Ba3 Ge2 Mn1 O8 (#164) | r2SCAN+U | Pugh's ductility index (B/G) 1.99 | longitudinal sound velocity vL 5.18 km/s | sound velocity vT (shear mode) 2.84 km/s | mean sound velocity vm 3.17 km/s | Debye characteristic temperature 380 K | amorphous limit of the lattice thermal conductivity 0.98 W/(m·K)
amorphous Al0.5Ti0.5O1.5N0.17 on 4H-SiC | r2SCAN with hybrid band edges (remark: a learned potential made the glass) | hole injection barrier 1.678 eV
Y4Ir4Ga (C2/m) | DFT (r2SCAN) | electronic DOS at the Fermi energy 0.52 per eV per atom
Ba3 In2 Pd7 (#166) | DFT (r2SCAN) (remark: metallic, and in good metals electrons carry most of the heat) | Pugh's ductility index (B/G) 2.78 | longitudinal sound velocity vL 3.60 km/s | sound velocity vT (shear mode) 1.78 km/s | mean sound velocity vm 1.99 km/s | Debye characteristic temperature 212 K | amorphous limit of the lattice thermal conductivity 0.51 W/(m·K)
Cl1 Cu1 Hg1 Te1 (#55) | r2SCAN+rVV10 | calculated bandgap 0.34 eV
Er3 S6 Sm1 (#11) | DFT (r2SCAN) | elastic tensor component C46 0.4 GPa
Be1 H4 O4 P2 (#92), n-type carriers | HSE06+SOC | Seebeck coefficient (1e+18 cm⁻³ doping, 600 K) -741 uV/K | Seebeck coefficient (1e+19 cm⁻³ doping, 600 K) -543 uV/K | Seebeck coefficient (1e+20 cm⁻³ doping, 600 K) -346 uV/K | Seebeck coefficient (1e+21 cm⁻³ doping, 600 K) -164 uV/K
Mo6 Ta2 Ti1 (#162), manganese substituting for molybdenum, on 1 of 18 sublattice sites | hybrid DFT (HSE06) | energy of substitution 2.23 eV
As1 Bi1 Te3 (#11) | r2SCAN+rVV10 | Bader volume averaged over Bi sites 27.1 Å^3 | Bader volume averaged over As sites 20.5 Å^3 | Bader volume averaged over Te sites 38.9 Å^3
Cr1 Mo2 Si1 (#131) | DFT (r2SCAN) | CIE L* 82 | CIELAB red-green coordinate a* -2 | CIE b* 4 | CIELAB chroma 5
Mo3 Sn2 Ti1 (#25) | DFT (r2SCAN) | magnetic moment per atom 0.00 Bohr magnetons per atom
Co1 La1 O4 Sr1 (#107) | DFT (r2SCAN) (remark: signs depend on the cell's orientation) | d33 (SHG) -26.2 pm/V | d31 (SHG) -16.4 pm/V
Co1 Ga2 Li1 Ni4 (#166), double counting: fixed, bands: r2scan, kelvin: 600 | r2SCAN+DMFT at 600 K with a fixed double counting | magnetic-ion character at the poorer band edge in DMFT, set to 0 if gapless or if a wide band determines the gap 0.00 %
Co2 Li1 O6 Te1 (#1) | r2SCAN+U | number of 3d electrons per cobalt atom in filled states 7.0 | occupied Co 3d band centre relative to the VBM -3.68 eV | number of 5s electrons per tellurium atom in filled states 0.7 | occupied Te 5s band centre relative to the VBM -10.15 eV | number of 5p electrons per tellurium atom in filled states 1.2 | occupied Te 5p band centre relative to the VBM -6.07 eV
B1 F3 O1 Pb1 (#14) | hybrid DFT (HSE06) | calculated minimum direct band gap 6.67 eV | calculated band gap including spin-orbit coupling 5.86 eV | calculated min. direct gap (incl. SOC) 6.10 eV
Ag1 Al1 S2 (#156), (11-20) biaxial strain, ε = +0.75% | PET-OMAD-S (machine-learned potential) | mean atomic volume 18.0 Å^3/atom; vs experiment: unstrained Ag1 Al1 S2 (P3m1): volume = 18.14 Å³/atom (diffraction)